{"formula": "TaCo₄Al₅", "sg": "P4/mmm, no. 123", "xc": "optB86b-vdW", "remark": "doubtful: it includes the strain energy of another functional's geometry", "ΔE_f [eV atom⁻¹]": -0.54}
{"formula": "CuRh2S3Se", "sg": "Fd-3m", "case": "random alloy", "xc": "r2SCAN", "ΔE_f [eV atom⁻¹]": -0.55}
{"formula": "Ti₆InSn", "sg": "P6̄m2, no. 187", "xc": "r2SCAN", "ΔE_f [eV atom⁻¹]": -0.27}
{"formula": "Ti₂C", "sg": "P4₂/mnm, no. 136", "xc": "r2SCAN", "ΔE_f [eV atom⁻¹]": -0.73}
{"formula": "C15 GdFe₂", "xc": "PBE0", "ΔE_f [eV atom⁻¹]": 0.09, "observed": "formation enthalpy = -35 kJ/mol (at 298 K, by solution calorimetry)"}
{"formula": "AlPO₄-11", "sg": "Ima2, no. 46", "xc": "r2SCAN", "ΔE_f [eV atom⁻¹]": -2.84, "observed": "AlPO4 (hexagonal, P3121): formation enthalpy = -1734 kJ/mol (298.15 K)"}
{"formula": "RbKLaYO₄", "sg": "P2/m, no. 10", "xc": "WC", "ΔE_f [eV atom⁻¹]": -2.92}
{"formula": "IrCo3Ni", "sg": "Imm2", "xc": "SOGGA", "remark": "doubtful: it includes the strain energy of another functional's geometry", "ΔE_f [eV atom⁻¹]": 0.04}
{"formula": "BiAlSe₂", "sg": "R3̄m, no. 166", "xc": "r²SCAN+rVV10", "ΔE_f [eV atom⁻¹]": -0.68}
{"formula": "LiScRhSb", "sg": "F-43m", "xc": "PBEsol", "ΔE_f [eV atom⁻¹]": -0.89}
{"formula": "YCu₂Sn₂", "sg": "P4/nmm, no. 129", "xc": "r2SCAN", "ΔE_f [eV atom⁻¹]": -0.37}
{"formula": "Cs₃KPb₄", "sg": "Cmcm, no. 63", "xc": "r2SCAN", "ΔE_f [eV atom⁻¹]": -0.37}
{"formula": "Y₂BiS", "sg": "Fd3̄m, no. 227", "xc": "PBEsol", "ΔE_f [eV atom⁻¹]": -1.51}
{"formula": "KCoUSe₃", "sg": "Cmcm, no. 63", "xc": "r²SCAN+rVV10", "ΔE_f [eV atom⁻¹]": -1.25}
{"formula": "ZnCr2O7", "sg": "P21", "xc": "r2SCAN", "ΔE_f [eV atom⁻¹]": -1.68}
{"formula": "Sc3Ni2AuSnSb2", "sg": "P3m1", "xc": "r2SCAN", "ΔE_f [eV atom⁻¹]": -0.90}
{"formula": "Cd₂SSe", "sg": "I4̄2d, no. 122", "xc": "r2SCAN", "ΔE_f [eV atom⁻¹]": -0.79}
{"formula": "CuInTe₂", "sg": "R3m, no. 160", "xc": "PBEsol+D3(BJ)", "ΔE_f [eV atom⁻¹]": -0.09, "observed": "CuInTe2 (I-42d): formation enthalpy = -107.1 kJ/mol"}
{"formula": "Na₂InScSe₄", "sg": "I4̄, no. 82", "xc": "PBEsol", "ΔE_f [eV atom⁻¹]": -1.05}
{"formula": "Pt₇ZnSi₂", "sg": "I4/mmm, no. 139", "xc": "r2SCAN", "ΔE_f [eV atom⁻¹]": -0.62}
{"formula": "C₁₆H₁₀Cl₄O₆Zn", "sg": "P1̄, no. 2", "xc": "r²SCAN+rVV10", "ΔE_f [eV atom⁻¹]": -0.38}
{"formula": "BiSbOTe₂", "sg": "Cmc2₁, no. 36", "xc": "HSE06", "remark": "doubtful: it includes the strain energy of another functional's geometry", "ΔE_f [eV atom⁻¹]": -0.35}
{"formula": "LiSrP", "sg": "P63/mmc", "xc": "r²SCAN+rVV10", "ΔE_f [eV atom⁻¹]": -1.16}
{"formula": "DyMnGe", "sg": "Pnma", "xc": "r2SCAN", "ΔE_f [eV atom⁻¹]": -0.71}